DFT-PBEsol gives HfTi2C2N (I4mm) a calculated band-gap energy of 0.00 eV.

r2SCAN+U gives AlTi3B6O16 (Cm) a calculated band-gap energy of 1.09 eV.

DFT-HSE06 gives ZnAl2P2S (P3m1) a calculated band-gap energy of 2.64 eV.

r2SCAN+rVV10 gives LiY2AgTe4 (P2/m) a calculated band-gap energy of 0.88 eV.

DFT-HSE06 predicts that CsNaAgBr3 (P2_1/m) has a calculated band-gap energy of 3.73 eV.

In the lab, Nb3Br8 (R-3m) shows an optical gap of 0.37 eV (layer-dimerized low-temperature phase, single crystal, FTIR transmission spectroscopy). HSEsol gives beta-triniobium octabromide a calculated band-gap energy of 1.08 eV.

DFT-HSE06 predicts that Tl2Se3 (Cc) has a calculated band-gap energy of 1.31 eV.

DFT-HSE06 predicts that ErPtSb (F-43m) (remark: 4f levels left out) has a calculated band-gap energy of 0.67 eV.